1. cubic HgK₂Se (space group Fm3̄m, #225): M06-SX calculated E_g^dir 2.486 eV
2. monoclinic NbSc₂KO₆ (space group C2/m, #12), on the lattice of KY2NbO6: HSE06 calculated E_g^dir 4.715 eV
3. tetragonal ZrSiS₄ (space group I4₁/amd, #141), at 4 GPa: GW (G₀W₀@PBE) calculated E_g^dir 2.850 eV
4. CdHg3Se3Te (space group R3m): HSE06 calculated E_g^dir 0.255 eV
5. cubic GaAgCs₂Cl₆ (space group Fm3̄m, #225), (110) surface plane, 14.3 Å film: HSE06 calculated E_g^dir 2.940 eV
6. tetragonal LiO (space group P4₂/mnm, #136), +0.8% uniaxial strain along [100]: DD-RSH-CAM calculated E_g^dir 9.396 eV; vs observed: unstrained LiO (P63/mmc): optical gap 3.0 eV (powder, 295 K, UV/Vis diffuse reflectance)
7. monoclinic Ba₂SiO₄ (space group P2₁/m, #11), -3.6% biaxial strain in the (100) plane: HSE06 calculated E_g^dir 6.231 eV, average in-plane normal stress (+ tensile, − compressive) -3.232 GPa
8. Hf3N4 (space group C2/m): r²SCAN calculated E_g^dir 1.328 eV; vs observed: Hf3N4 (cubic Th3P4 type, I-43d): band gap 1.8 eV (nearly direct; spectroscopy combined with theory, soft X-ray spectroscopy)
9. trigonal Ba₂H₂O₂ClBr (space group P3m1, #156), on the lattice of Sr2H2O2ClBr: DSH calculated E_g^dir 8.001 eV
10. triclinic C₂H₈ClN₅O (space group P1̄, #2), -1.5% uniaxial strain along [001]: TASK calculated E_g^dir 5.388 eV
11. monoclinic NbTaO₂Br₄I₂ (space group Cm, #8), -0.8% uniaxial strain along [001]: rVV10 calculated E_g^dir 0.932 eV
12. tetragonal AuCuK₂Cl₆ (space group I4/mmm, #139): PBEsol (remark: doubtful: the gap is so narrow that the bands may be crossed or inverted) calculated E_g^dir 0.154 eV
13. monoclinic HfBaSiO₅ (space group C2/c, #15): DD-RSH-CAM calculated E_g^dir 8.078 eV
14. monoclinic C₂H₉N₁₁O₈ (space group C2/c, #15): DD-r²SCANH calculated E_g^dir 6.537 eV
15. orthorhombic ordered Zn₀.₅Cd₀.₅At₂ (space group P222₁, #17): HSEsol calculated E_g^dir 2.591 eV
16. triclinic Pb₅Sn₃O₁₂ (space group P1, #1), +1% biaxial strain in the (001) plane: DD-r²SCANH+SOC calculated E_g^dir 2.065 eV
17. MgTa2O6 (space group P42/mnm), -1.5% biaxial strain in the (001) plane: PBEsol calculated E_g^dir 3.110 eV; vs observed: unstrained MgTa2O6 (P42/mnm): band gap 4.28 eV (absorption edge in optical transmission)
18. AcLuS3 (space group Cmcm): OFR2 calculated E_g^dir 1.446 eV
19. tetragonal AlGaSrS₄ (space group P4/nbm, #125), (100) surface plane, 11.0 Å film: HSE12s+SOC calculated E_g^dir 4.062 eV
20. rhombohedral Tl₄CdP₄S (space group R3m, #160), on the lattice of CdIn4P4S: PBE0 calculated E_g^dir 0.661 eV
21. trigonal PdRbCsC₂ (space group P3m1, #156): HISS+SOC calculated E_g^dir 2.860 eV, G_VRH 12.84 GPa, Young's modulus (Voigt–Reuss–Hill average) 33.96 GPa, elastic stiffness constant C11 33.79 GPa, elastic stiffness constant C12 17.59 GPa, elastic stiffness constant C13 10.34 GPa
22. wurtzite CuH, -1.2% biaxial strain in the (0001) plane: PBEsol+D3 calculated E_g^dir 1.516 eV
23. monoclinic TlKRb₂I₄ (space group P2/m, #10), -2.4% uniaxial strain along [100]: rev-vdW-DF2 calculated E_g^dir 3.372 eV
24. orthorhombic C₂H₆Cl₅SeTa (space group Cmc2₁, #36), +2% biaxial strain in the (001) plane: SG4 calculated E_g^dir 2.307 eV
25. rhombohedral LuH₂Br (space group R3̄m, #166): rVV10 calculated E_g^dir 2.014 eV
26. hexagonal LiRbSe (space group P6̄m2, #187): HSE06 calculated E_g^dir 3.119 eV
27. trigonal ordered Ga₀.₅Al₀.₅As (space group P3m1, #156), +1.5% biaxial strain in the (0001) plane: r²SCAN0 calculated E_g^dir 2.240 eV
28. Cs2Li4Br5Cl (space group I-42m): HSE06 calculated E_g^dir 5.888 eV
29. hexagonal SrHOBr (space group P6₃mc, #186), on the lattice of SrHOCl: DD-r²SCANH calculated E_g^dir 7.888 eV
30. monoclinic Ca₂SiO₄ (space group C2/c, #15), (001) surface plane, 11.9 Å film: HSE06 calculated E_g^dir 5.537 eV
31. trigonal Al₆GaBN₈ (space group P3m1, #156), on the lattice of InAl6BN8: DD-r²SCANH calculated E_g^dir 5.419 eV
32. orthorhombic Ca₂PF (space group Pmmn, #59), +2% biaxial strain in the (001) plane: HSE06 calculated E_g^dir 2.038 eV, strain energy per atom 5.824 meV atom⁻¹, average in-plane normal stress (+ tensile, − compressive) 2.104 GPa